Simulation summary

HSEsol run on manganese aluminium boride MAB phase finished: volume = 9 Å³ per atom [experiment: volume = 9.35 Å³/atom (diffraction)]
r²SCAN run on PdCu4Zn15 in P4/mmm finished: interband ε2 (0.5 eV) = 69, interband ε2 (0.75 eV) = 22, interband ε2 (1 eV) = 12, interband ε2 (1.25 eV) = 21, interband ε2 (1.5 eV) = 25, interband ε2 (2 eV) = 19
HSE06 run on ordered Sr₀.₇Ca₀.₃ (001) surface in P1̄, 10.2 Å thick layer (remark: doubtful: it includes the strain energy of another functional's geometry) finished: surface energy = 0.4 J/m²
r2SCAN+rVV10 run on cubic HfN(100) on top of cubic PtP₂(110) (remark: this method failed a lab check: work of separation) finished: work of separation = 2.35 J/m²
LDA run on AuGaTe2 in P1 finished: density of states within about 0.2 eV of the Fermi level = 0.122 states/eV per atom
r2SCAN+rVV10 run on Ba4IrCuZn2 in P-6m2 finished: states at Fermi level with spin-orbit coupling = 0.61 per eV per atom
Boltzmann equation in r2SCAN run on NaAgV2O4F4 in P2/c finished: share of the lattice thermal conductivity that is tunnelling between modes at 300 K by the Boltzmann equation in r2SCAN = 26.00 %, ratio of the best direction's lattice thermal conductivity to the worst's at 300 K by the Boltzmann equation in r2SCAN = 2.53, lattice thermal conductivity in its worst direction at 300 K by the Boltzmann equation in r2SCAN = 0.98 W/(m K), mean width of the phonons, as a share of their frequency, at 300 K by the Boltzmann equation in r2SCAN = 4.20 %, mean lattice thermal conductivity in r2SCAN at 300 K = 1.5 W/(m K)
revTPSS run on Mo2Co in I4/mcm, -2.25% uniaxial strain along [110] finished: density of states within about 0.2 eV of the Fermi level = 1.086 states/eV per atom
r²SCAN run on Ga₃Ni₂Y in P6/mmm finished: unscreened plasma energy of free electrons = 3.14 eV, least unscreened plasma energy over polarisations = 2.32 eV, lowest plasmon = 15.40 eV, plasmonic quality −ε1/ε2 at 633 nm = 0.29, sunlight absorbed by an opaque piece = 40 %, daylight through a 10 nm film = 29 %
r2SCAN with spin–orbit coupling run on SnNa₂Br₆ in P3̄1m finished: valence spin splitting = 0.00 meV, valence spin splitting coefficient α = 0.00 eV Å, conduction spin splitting = 0.00 meV, conduction spin splitting coefficient α = 0.00 eV Å
r2SCAN+rVV10 run on C₇H₇N₃O in P2₁/c finished: mean electron mass = 7.30 electron masses
r2SCAN+rVV10 run on GaSiPS in P3m1, at a temperature of 300 K finished: frequency below which heat is carried in 100 nm grains (50%) = 101 cm-1, frequency below which heat is carried in 100 nm grains (90%) = 189 cm-1
r²SCAN run on GaCuLaSrO₅ in Cm finished: shear modulus = 56.5 GPa, Young's modulus = 147 GPa, Poisson ratio = 0.30, density = 5.99 g/cm³, hydrostatic bulk modulus = 123 GPa, universal anisotropy index = 0.17
r2SCAN+rVV10 with HSE06 band edges run on InSe(0001) (P6̄m2) with a NiAs-type RhTe(101̄1) overlayer (remark: this method failed a lab check: a barrier's change between two metals on one substrate) finished: electron barrier = 0.09 eV, hole barrier = 1.01 eV
r2SCAN+rVV10 run on Ta₀.₇Ti₀.₃O₂.₃₅ glass (remark: a learned potential made the glass) finished: electronic dielectric constant = 4.61, static dielectric constant = 22.7
r2SCAN+rVV10 run on Cmcm Al2TiO5(010) on P-3m1 CaO2H2(0001) finished: work of separation = 0.589 J/m², shortest distance across = 1.81 Å, interface dipole = 2.18 eV
r2SCAN+U run on Ba2La4CuPtO10 in Cmmm finished: field gradient Vzz (Ba) = -5.47 ×10²¹ V/m², field gradient's asymmetry (Ba) = 0.61, quadrupole coupling size (Ba) = 31.2 MHz, highest NQR line (Ba) = 16.6 MHz, field gradient Vzz (Cu) = -1.81 ×10²¹ V/m², field gradient's asymmetry (Cu) = 0.62
rev-vdW-DF2 run on ZrLuPSe in R3m finished: volume = 20 Å³ per atom
r²SCAN run on Ca3Au in Pnma finished: mean Bader charge (Ca) = 1.08 e, mean Bader charge (Au) = -3.24 e
r²SCAN run on Al₂Au₅La in Immm finished: volume = 20 Å³ per atom
DD-RSH-CAM run on GaAgSeS in I2₁2₁2₁, Va_S center finished: transition level above valence band (+2/0) = 1.11 eV, transition level below conduction band (+2/0) = 1.23 eV, transition level above valence band (0/-1) = 1.85 eV, transition level below conduction band (0/-1) = 0.50 eV, transition level above valence band (-1/-2) = 2.31 eV, transition level below conduction band (-1/-2) = 0.04 eV
r2SCAN+rVV10 run on SnSe(100) (Pnma) on top of rhombohedral RbDyO₂(101̄4) finished: work of separation = 0.54 J/m², shortest distance across = 2.10 Å, interface dipole = 1.75 eV
HSE06 run on PuY₃Rb₃S₈ in R3̄m finished: computed least direct gap = 2.15 eV
r2SCAN+rVV10 run on Ba3BiO3Cl3 in Pnma finished: distance to the next valence band = 0.00 eV